Computed values

Within DFT-HSE06, Fe2InBr8 (space group Cm) is found to have a calculated electronic band gap of 1.42 eV. Ti3Cr2C2N3 (space group No. 107) (on the lattice of Zr3Cr2C2N3) was studied in DFT-HSE06, where its magnetization M equals 0.56 μ_B/atom. Y3Ir2Ge2 (space group Pbcm) was studied in DFT-r2SCAN, where its per-atom electron population of the occupied Ge(4p) states equals 3.1 and its centre of gravity of the occupied Ge 4p states with respect to the Fermi energy equals -3.29 eV. La2FeZnN (space group No. 123) was studied in DFT-r2SCAN, where its reflectance dip wavelength equals 580 nm and its reflectivity at the dip wavelength equals 49 %. In experiments on TiTaNb (alloy, Im-3m), the Debye temperature is 222 K (calorimetric, T³ term of normal-state heat capacity). Within DFT-PBEsol, TiTaNb (space group No. 156) is found to have a Debye temperature derived from elastic moduli of 284.1 K. Within DFT-r2SCAN, BaCaFeN2 (space group No. 12) is found to have an energy above the hull (EAH) of 35 meV per atom, an E_coh per atom of 4.43 eV atom⁻¹ and a crystallographic density D_x of 4.41 g/cm3. Within PBEsol+DMFT at 600 K with a fixed double counting, paramagnetic, Mn2Fe5Al (space group No. 139) is found to have a DMFT bandgap E_g in the PM phase of 0.0 eV, a max. local √⟨m_z²⟩ (DMFT) of 3.20 μ_B and a long-time local moment from DMFT of 2.78 μ_B. Within SCAN, Sc2Ag2HfZrS8 (space group C2/m) (remark: doubtful: it includes the strain energy of another functional's geometry) is found to have a formation enthalpy of -1.62 eV atom⁻¹. Within r2SCAN+rVV10 with HSE06 band edges, La2SiO5(10-1) (P21/c) contacted by NiSi(001) (Pnma) (remark: this method failed a lab check: a barrier's change between two metals on one substrate) is found to have a Schottky barrier to the conduction band of 2.23 eV and a Schottky barrier to the valence band of 4.01 eV. Ba3NiO4 (space group No. 148) was studied in r2SCAN+U, where its largest phonon frequency in the Brillouin zone equals 605 1/cm, its highest LO phonon frequency at Γ equals 605 1/cm, its first moment of the normalized phonon density of states equals 212 1/cm, its Debye characteristic temperature from the first moment of the phonon spectrum equals 407 K, its maximum phonon gap equals 174 1/cm and its vibrational energy at 0 K equals 39.4 meV per atom. Within DFT-PBEsol, MnCoGe (space group No. 156) is found to have an electronic mean free path λ at room temperature weighted by contribution to the current of 3.7 nm and an unsigned degree of spin polarization of the electric current of 0.0 %. Hf2Ir2Co2InGa (space group P-4m2) (P-4m2 order with 100% unlike pairs) was studied in PBEsol+DMFT, where its largest screened d-shell local moment in the paramagnetic phase equals 0.744 μ_B, its maximum short-time (τ = 0) d-shell moment equals 1.528 μ_B and its mass enhancement factor equals 2.313. Within DFT-r2SCAN, Nb4MoRu (space group P4/mmm) is found to have an unscreened plasma frequency of 5.62 eV, a root-mean-square Fermi velocity of 6.47 ×10⁵ m/s, an interconnect figure of merit ρλ of 11.4 ×10⁻¹⁶ Ω m², a minimum unscreened plasma frequency of 4.45 eV, a ħω_p (max) of 6.13 eV and a product of bulk resistivity and mean free path (ρ_0λ) along the optimal axis of 9.59 ×10⁻¹⁶ Ω m². La2MgAl (space group No. 44) was studied in DFT-r2SCAN, where its volume equals 28.7 Å³/atom. Within DFT-r2SCAN, Mg3Al (space group No. 221) is found to have a formation enthalpy of 0.01 eV atom⁻¹. Within r2SCAN + spin-orbit coupling, BaLaCuTe2Se (space group No. 63) (remark: The undoped crystal's own electrons and holes change the coefficient by 10 μV/K or more up to 10¹⁸ per cm³ at 900 K, and the second set's often at heavier doping and lower temperature too. Those values hang on the gap, and on giving electrons and holes the same relaxation time. r2SCAN usually makes a gap too narrow. HSE06 gives these bands a gap of 1.22 eV) is found to have a σ_a/τ (undoped, 600 K) of 0.00075 ×10¹⁸ per Ω m s, a σ_a/τ (undoped, 900 K) of 0.028 ×10¹⁸ per Ω m s, a σ_bb/τ at zero doping and T = 600 K of 0.00046 ×10¹⁸ per Ω m s, a σ_bb/τ at zero doping and T = 900 K of 0.017 ×10¹⁸ per Ω m s, an undoped electrical conductivity over relaxation time along the c axis at 600 K of 0.00026 ×10¹⁸ per Ω m s and an undoped electrical conductivity over relaxation time along the c axis at 900 K of 0.0098 ×10¹⁸ per Ω m s. NiMnCr2O6 (space group R3) was studied in r2SCAN+U, where its stiffness coefficient c15 equals -0.2 GPa. Within DFT-r2SCAN, Pu2Ir5B4 (space group No. 69) is found to have a principal component of the electric field gradient at the boron site of 0.82 ×10²¹ V/m², a B-site field-gradient asymmetry parameter of 0.71, an absolute value of eQV_zz/h at the boron nucleus of 0.803 MHz and a highest NQR transition frequency for B of 0.434 MHz. Pd2AuIn2 (space group No. 156) was studied in DFT (LDA), where its calculated electronic band gap equals 0.00 eV. Within DFT-HSE06, the S-vacancy pair (S_P–v_P) in InP is found to have a defect magnetic moment μ in the q = +2 state of 0 μ_B. Within r2SCAN+rVV10, VOF3 (space group No. 14) (at 300 K) is found to have a lattice thermal conductivity along the a axis of 3.3 W/(m K). Within r2SCAN+rVV10, Ba7B4Se13 (space group No. 15) is found to have a distance between the nearest boron and selenium atoms of 1.95 Å and a distance between the nearest barium and selenium atoms of 3.19 Å. Sc4FeGa12 (space group Im-3m) was studied in DFT-r2SCAN, where its per-atom electron population of the occupied Sc(3d) states equals 2.0, its centre of gravity of the occupied Sc 3d states with respect to the Fermi energy equals -2.27 eV, its per-atom electron population of the occupied Fe(3d) states equals 6.9, its centre of gravity of the occupied Fe 3d states with respect to the Fermi energy equals -2.59 eV, its per-atom electron population of the occupied Ga(4s) states equals 1.1 and its centre of gravity of the occupied Ga 4s states with respect to the Fermi energy equals -6.59 eV. the Rh2P(110) (Fm-3m)/YMg(110) (Pm-3m) interface was studied in r2SCAN+rVV10, where its W_sep equals 3.74 J m-2, its shortest nearest-neighbor distance across the interface equals 2.77 Å and its contact potential across the interface equals 1.13 eV. LuGeO3Cl (space group No. 12) was studied in DFT-HSE06, where its calculated direct gap E_g^dir equals 5.88 eV, its crystallographic density D_x equals 6.53 g/cm3 and its E_compound − E_competing phases equals 35 meV per atom. Within vdW-DF2, SrSnS2 (space group No. 11) is found to have a m_h* (harmonic average over directions) of 0.221 mₑ. Within DFT-HSE06, Se substituting for P in MgNiP (space group P63/mmc) (1 in 8) (remark: doubtful: it includes the strain energy of another functional's geometry) is found to have a substitutional energy of -0.18 eV. A neutral missing Ti atom (Va_Ti) in Zr2Ti2VN5 (space group No. 166) (40-atom cell) was studied in DFT-HSE06, where its N(E) within ~0.4 eV of E_F equals 0.291 states/eV per atom. Sn4Ge3Si3 (space group No. 44) (-1.5% biaxial strain in the (001) plane) was studied in DFT-r2SCAN, where its longest center-to-vertex distance in the Si coordination polyhedron equals 2.578 Å and its perpendicular strain ε_⊥ along the (001) normal equals 1.215 %. Within DFT-r2SCAN, Cs2ReH9 (space group No. 189) is found to have a hole effective mass in the ab plane of 26 mₑ and a hole effective mass along [001] of 8.4 mₑ. Within DFT-r2SCAN, the Nb3Rh/Si(110) metal-semiconductor junction is found to have a specific interface energy γ_i of -0.12 J m-2. Co56Fe22Nb17B5 amorphous alloy (at.%) was studied in DFT-r2SCAN (remark: a learned potential made the glass), where its mass density ρ_m equals 8.49 g/cm3.